Calculated properties

Formula, Space group, Case, experiment, Method, Average volume per atom [Å^3/atom]
LuBiO2Cl2, P4mm, -, -, DFT (r2SCAN), 17.4
ordered Ga0.5Al0.5N, R3m, -1% uniaxial strain along [1-100], -, DFT-PBEsol, 10.9
B4 OZn, -, -1% uniaxial strain along [0001], unstrained OZn (P63mc): volume = 11.80 Å³/atom (diffraction), LDA+U, 11.4
laurite (RuS2), -, -, volume = 14.72 Å³/atom (diffraction), PET-OMAD-S (machine-learned potential), 14.5
HfPRh, Pnma, -, -, DFT (r2SCAN), 14.9
CaCuH6Sr, P4/nmm, -, -, DFT-PBEsol, 10.2
LiZnP, F-43m, -1.5% uniaxial strain along [001], unstrained LiZnP (F-43m): volume = 16.08 Å³/atom (diffraction), DFT (LDA), 14.5
Br6PdV2, P-31m, -, -, r2SCAN+U+rVV10, 25.5
antifluorite Li2Se, -, at 6 GPa, Li2Se (Fm-3m) at ambient pressure: volume = 18.05 Å³/atom (diffraction), PET-OMAD-S (machine-learned potential), 15.3
Al6Cr, P312, -, -, DFT (r2SCAN), 15.1
NbMo2Pt, P42/mmc, -, -, PET-MAD-S 1.6 (machine-learned potential), 16.1
CoSc2Sn6, Cmmm, -, -, DFT (r2SCAN), 22.3
antifluorite Li2Te, Fm-3m, -, volume = 22.93 Å³/atom (diffraction), DFT-PBE, 23.1
CuInPd2, P3m1, -, -, PET-OMat-S (machine-learned potential), 16.4
hcp Sc, P63/mmc, -, volume = 24.81 Å³/atom (diffraction), DFT-PBEsol, 23.6
hcp La, -, at 2 GPa, La (Fm-3m) at ambient pressure: volume = 37.30 Å³/atom (diffraction), r2SCAN+SOC, 35.2
α-GeTe, -, at 1 GPa, GeTe (Fm-3m) at ambient pressure: volume = 27.27 Å³/atom (diffraction), SCAN, 25.8
Ga3Ni2, P-3m1, -, volume = 13.89 Å³/atom (diffraction), DFT (r2SCAN), 13.6
hexagonal NiSb, -, -, volume = 17.28 Å³/atom (diffraction), DFT (LDA), 16.3
As2B2GaSb, I-4m2, -, -, PET-OMat-S (machine-learned potential), 18.6
AlGa2N3, P-3m1, -, -, DFT (LDA), 8.8
rock-salt CaS, Fm-3m, at 2 GPa, CaS (Fm-3m) at ambient pressure: volume = 23.03 Å³/atom (diffraction), DFT (LDA), 21.3
PtSnSr, Pnma, -, volume = 23.97 Å³/atom (diffraction), DFT (r2SCAN), 24.4
CuNiSn, I4mm, -, -, DFT-PBEsol, 14.2
rock-salt BaSe, Fm-3m, at 4 GPa, BaSe (Fm-3m) at ambient pressure: volume = 35.94 Å³/atom (diffraction), PET-OMAD-S (machine-learned potential), 32.4
ZB InP, -, -, volume = 25.27 Å³/atom (diffraction), RPBE, 27.1
CuLi2N, Cmcm, -, -, hybrid DFT (HSE06), 10.6
fluorite-type PtGa2, Fm-3m, -2% biaxial strain in the (110) plane, unstrained PtGa2 (Fm-3m): volume = 17.21 Å³/atom (diffraction), DFT-PBE, 17.9
KMnF4, P21/c, -, -, r2SCAN+U, 14.4
xenotime-type O4PSc, -, -, volume = 10.43 Å³/atom (diffraction), PET-OMAD-S (machine-learned potential), 10.5
RbBr3, Pnma, -, -, DFT (r2SCAN), 36.1
B5BeNb3, P-62m, -, -, DFT-PBE, 9.5